Computed values

CrV2MoN5 (No. 186) by r2SCAN -> formation energy from the elements -0.8 eV/atom
TiAl (101)–Zr-terminated orthorhombic perovskite-type CaZrO3 (010) interface by r2SCAN+rVV10 (remark: this method failed a lab check: a work of adhesion's change between two substrates) -> interfacial cleavage energy 1.72 J m-2, work of adhesion W_ad (at most 2γ_metal) 1.72 J m-2, angle of contact 99 °
CsCl-type FeAl, +2% [110] uniaxial strain by MS0 (remark: doubtful: the cells may be in different spin or electronic states, so their differences needn't come from the stated change) -> volume per atom 12 Å³ per atom; vs experiment: unstrained FeAl (Pm-3m): volume 12.32 Å³/atom (diffraction)
21R-SiC (No. 160), substitutional Sn impurity at the Si site (site 1 of 7), Sn doping level: 14.3% by HSE06 -> theoretical widest gap in the density of states around E_F 1.525 eV, theoretical energy separation between the highest filled and lowest empty states 1.525 eV; vs experiment: undoped SiC (21R, R3m): band gap 2.86 eV (4.2 K, indirect, exciton gap (exciton binding energy not added))
amorphous Al0.6Ti0.4O1.7 on 4H-SiC by r2SCAN with hybrid band edges (remark: a learned potential made the glass) -> valence band discontinuity (hole barrier) 2.567 eV
Sr4SnTe5 (No. 166) by PBEsol -> elastic constant C13 28.32 GPa, elastic constant C33 57.48 GPa, elastic constant C44 32.56 GPa, Poisson's ratio ν_H in the Hill approximation 0.254, longitudinal wave speed c_L in a polycrystal 3.578 km s⁻¹, transverse acoustic velocity v_T in polycrystalline form 2.055 km s⁻¹
La3NiAl5 (No. 189) by PBEsol+DMFT -> maximum long-time d-shell magnetic moment in the paramagnetic phase 0.041 μB, maximum instantaneous local moment of a d shell 1.023 μB, effective mass enhancement 1.038
AgYAl (No. 194), cell parameters taken from MgYAl by WC -> electronic density of states near the Fermi level (within about 0.2 eV) 0.665 states/eV per atom
Ba2AgIn3 (No. 8) by r2SCAN -> number of electrons in occupied 5p states per Ba atom 6.0, E_F-referenced center of mass of the occupied Ba 5p partial DOS -14.01 eV, number of electrons in occupied 4d states per Ag atom 9.8, E_F-referenced center of mass of the occupied Ag 4d partial DOS -4.65 eV, number of electrons in occupied 5s states per In atom 1.4, E_F-referenced center of mass of the occupied In 5s partial DOS -5.36 eV
InS (P-6m2), holes by HSE06 with spin–orbit coupling -> maximum S²σ/τ at 300 K 6.4 ×10¹⁰ W/(m K² s), maximum S²σ/τ at 600 K 15 ×10¹⁰ W/(m K² s)
bixbyite La2O3, substitutional W impurity at the La site (site 1 of 2), 1-in-16 replacement by mBEEF (remark: doubtful: it includes the strain energy of another functional's geometry) -> substitution energy E_sub 7.9 eV
LaPdBN (P4/nmm) by r2SCAN -> shear modulus G 63.6 GPa, Young's modulus E 167 GPa, ν 0.31, mass density 7.74 g/cm3, hydrostatic bulk modulus 150 GPa, elastic anisotropy (universal index) 0.57